Simulation summary

formula  symmetry  case  theory  remark  result  experiment
δ-TaN  -  -  vdW-DF3-opt2  -  length of lattice vector a 4.397 angstrom  a = 4.344 Å (NaCl type)
Cs3Sb2Br9  P-3m1  -  rev-vdW-DF2  -  length of lattice vector a 7.854 angstrom; cell parameter along the c axis 9.709 angstrom  a = 7.902, c = 9.712 Å (layered vacancy-ordered perovskite, 300 K, powder XRD)
Cu5In  C2/m  -  DFT-r2SCAN  -  length of lattice vector a 4.557 angstrom; unit-cell edge length b 8.027 angstrom; cell parameter along the c axis 4.513 angstrom; mass density 9.164 g/cm^3; ⟨d_NN⟩ 2.575 angstrom; interaxial angle β in the conventional cell 108.3 degrees  -
W2Ir4CuNi  P4/nmm  -1.5% biaxial strain parallel to (001)  DFT-r2SCAN  -  length of lattice vector a 3.833 angstrom; cell parameter along the c axis 14.95 angstrom; mass density 19.03 g/cm^3; ⟨d_NN⟩ 2.675 angstrom; min. Ni–1NN distance 2.670 angstrom; distance from nickel to the furthest atom in its first coordination sphere 2.710 angstrom  -
LaCoRhPt3  Imma  -  DFT-r2SCAN  not the ground state  length of lattice vector a 8.698 angstrom; unit-cell edge length b 9.602 angstrom; cell parameter along the c axis 5.136 angstrom; mass density 13.72 g/cm^3; ⟨d_NN⟩ 2.696 angstrom  -
tetragonal Mn2B  I4/mcm  -  MS2  -  length of lattice vector a 5.087 angstrom; cell parameter along the c axis 4.243 angstrom  a = 5.15, c = 4.21 Å (CuAl2 type (C16))
MgBr2  P-3m1  -  rev-vdW-DF2  -  length of lattice vector a 3.847 angstrom; cell parameter along the c axis 6.260 angstrom  a = 3.81, c = 6.26 Å (CdI2 type)
wurtzite-derived ZnSiN2  -  -  rVV10  -  length of lattice vector a 5.300 angstrom; unit-cell edge length b 6.333 angstrom; cell parameter along the c axis 5.093 angstrom  a = 5.246, b = 6.28, c = 5.022 Å (powder XRD, on the paper's own axes)